- K6CuSi2O8 (space group P-1): DFT-r2SCAN mean atomic volume 16.9 Å^3/atom
- scandium telluride (Sc2Te) (space group I4/mmm, tetragonal): DFT-r2SCAN mean atomic volume 22.8 Å^3/atom
- Ta3Ru4Cu intermetallic (space group Pmmm, orthorhombic), uniaxial [001] strain of +1%: MACE-MPA-0 (machine-learned potential) mean atomic volume 15.2 Å^3/atom
- chromium titanium selenide (Cr2TiSe4) (space group Cm, monoclinic): DFT-r2SCAN mean atomic volume 20.3 Å^3/atom
- Nb3Si2 (space group P4/mbm): DFT-r2SCAN mean atomic volume 15.9 Å^3/atom
- Zr4CoCu intermetallic (space group P4/mmm, tetragonal): DFT-r2SCAN mean atomic volume 19.0 Å^3/atom
- Ag6AsPO8 (space group R3, rhombohedral), (10-10) biaxial strain, ε = -4.5%: CHGNet 0.3.0 (machine-learned potential) mean atomic volume 14.4 Å^3/atom
- Cd2YAsO6 (space group R3, rhombohedral): vdW-DF-cx mean atomic volume 12.3 Å^3/atom
- Ag2CdSiSSe3 (space group Cm, monoclinic): GAM mean atomic volume 27.0 Å^3/atom
- BaCa3Au6Cu2 intermetallic (space group R3m, rhombohedral): DFT-PBEsol mean atomic volume 20.3 Å^3/atom
- LuAsSb (space group P4/nmm, tetragonal): DFT-PBEsol mean atomic volume 23.1 Å^3/atom
- tricalcium tungstate (space group Fm-3m, cubic), pressure: 3 GPa: DFT-PBEsol mean atomic volume 13.2 Å^3/atom [experimental value: Ca3WO6 (P21/c) at ambient pressure: volume 12.91 Å³/atom (diffraction)]
- LaAgSbF (space group P4/nmm, tetragonal): PET-MAD-S 1.6 (machine-learned potential) mean atomic volume 21.5 Å^3/atom
- B3C2N5 (space group P3m1): r2SCAN+rVV10 mean atomic volume 6.2 Å^3/atom
- Sn4Ge2Se3Te3 (space group P2/m, monoclinic): PET-OMat-S (machine-learned potential) mean atomic volume 28.3 Å^3/atom
- magnesium mercury zinc telluride (Mg2Hg2ZnTe5) (space group R3m, rhombohedral): DFT-PBEsol mean atomic volume 32.7 Å^3/atom
- lithium magnesium tin selenide (Li2MgSnSe4) (space group I-4, tetragonal): DFT (LDA) mean atomic volume 24.5 Å^3/atom
- Ag2HgSiSe4 (space group Pc, monoclinic): r2SCAN+rVV10 mean atomic volume 25.3 Å^3/atom
- NbPt6Ga intermetallic (space group P4/mmm, tetragonal): MACE-MPA-0 (machine-learned potential) mean atomic volume 15.7 Å^3/atom
- Li3AuAl4Te8 (space group P-4): DFT-r2SCAN mean atomic volume 30.0 Å^3/atom
- 3R-WS2 (space group R3m), +1% uniaxial strain along [1-100]: GFN1-xTB (tight binding) (remark: doubtful: it relaxed to a cell whose proportions differ from the given one's by over 8%) mean atomic volume 17.1 Å^3/atom [experimental value: unstrained WS2 (R3m): volume 17.74 Å³/atom (diffraction)]
- Cs2SnP4O13 (space group P-1, triclinic): DFT-r2SCAN mean atomic volume 16.4 Å^3/atom
- Li4Cl3Br (space group Pm-3m, cubic): DFT-HSE06 mean atomic volume 17.7 Å^3/atom
- Ca3ZnIn2 intermetallic (space group Cmmm, orthorhombic): DFT-r2SCAN mean atomic volume 27.1 Å^3/atom